Calculated properties

- Li3Cu2S3 (space group R-3m, no. 166): r2SCAN, from the optical spectrum plasma energy of the free electrons 2.60 eV
- NaSrNiGe (space group Cmcm): r2SCAN formation energy -0.4 eV per atom
- RbLi2P (space group Pmmn), gap: HSE06, wavelength: 589, thickness: 500: r2SCAN with independent particles and HSE06's gap, where absorption reaches 1 per μm (remark: 0.54 eV above the gap) photon energy at which absorption reaches 1 per μm 2.10 eV
- Lu5In3 (space group P6_3/mcm, no. 193): r2SCAN density 9.43 g/cm³, energy above competing phases 7 meV/atom, cohesive energy 4.05 eV/atom, states at Fermi level 1.02 per eV per atom
- KNaAs2H4 (space group C2, no. 5): r2SCAN electronic permittivity by r2SCAN 3.71
- TaMnB2 (space group Pmc2_1, no. 26): r2SCAN net magnetic moment 0.6 μB per atom
- Ba2CuHg (space group R3m, no. 160): r2SCAN volume 41 Å³ per atom
- Cs2PoS2 (space group Immm, no. 71): r2SCAN, of the electrons alone, at long wavelengths refractive index 2.376, birefringence 0.941
- GdCoGe3 (space group I4mm, no. 107): r2SCAN largest atomic moment 7.06 μB, magnetisation 0.00 T, size of the spin polarisation at Fermi level 0.0 %, lead of parallel spins over the best other order -6 meV per magnetic atom
- PdPt2S6 (space group P3m1, no. 156), temperature: 300: r2SCAN+rVV10 share of the heat-carrying phonons' scattering that is by four-phonon collisions at 300 K by the Boltzmann equation in r2SCAN 5 %, free path beyond which half of the heat is carried at 300 K by the Boltzmann equation in r2SCAN 209.5 nm
- 3C-SiC (space group F-43m), -0.8% uniaxial strain along [110]: PBEsol bulk modulus 227 GPa [measured: unstrained SiC (zinc-blende (B3, 3C), F-43m): bulk modulus = 221 GPa (powder, 300 K, in situ synchrotron XRD)]
- NaBiS2 (space group R-3m, no. 166), (0001) plane strained biaxially by -1.5%, remaining dimensions unchanged: PBE energy relative to the unstrained cell 4.273 meV/atom, mean in-plane stress, positive in tension -1.785 GPa
- LuTaO4 (space group P2_1, no. 4): PBE density 9.77 g/cm³, cohesive energy 7.28 eV/atom [measured: LuTaO4 (phase not stated): density = 9.75 g/cm³]
- BeMn3O4 (space group P-43m, no. 215): r2SCAN+U formation energy -2.2 eV per atom
- α-AgSbS2 (space group C2/c, no. 15): r2SCAN+D4 net magnetic moment 0.0 μB per atom
- cubic CsCdCl3: WC calculated smallest direct gap 2.067 eV [measured: CsCdCl3 (P63/mmc): optical gap = 4.75 eV (optical absorption)]
- BN (space group Fmm2), C substituting for N, 1 in 12: rev-vdW-DF2 lattice constant a 2.529 Å, lattice constant b 6.511 Å, lattice constant c 4.374 Å, mean distance from the doped site to its 3 nearest neighbours 1.514 Å, change in volume per atom 0.644 %
- shandite Co3InSnS2: HSE06 calculated band gap 0.7 eV
- α-quartz SiO2, (0001) plane strained biaxially by +1%, remaining dimensions unchanged: WC energy relative to the unstrained cell 0.561 meV/atom, mean in-plane stress, positive in tension 0.848 GPa
- BaMnBiF (space group P4/nmm, no. 129): r2SCAN volume 26 Å³ per atom
- RbBi2IF6 (space group P-3m1, no. 164): GLLB-SC calculated band gap in GLLB-SC 4.67 eV
- LiOsWO6 (space group P-42_1m, no. 113): r2SCAN formation energy -1.8 eV per atom
- cubic AlP, (001) plane strained biaxially by +3%: PBEsol hole mass (harmonic mean over directions) 0.326 m_e, energy relative to the unstrained cell 13.56 meV/atom, mean in-plane stress, positive in tension 3.440 GPa
- TaWMoP3 (space group P3m1, no. 156): PBEsol (remark: without LO-TO splitting) highest zone-center phonon frequency 437 cm⁻¹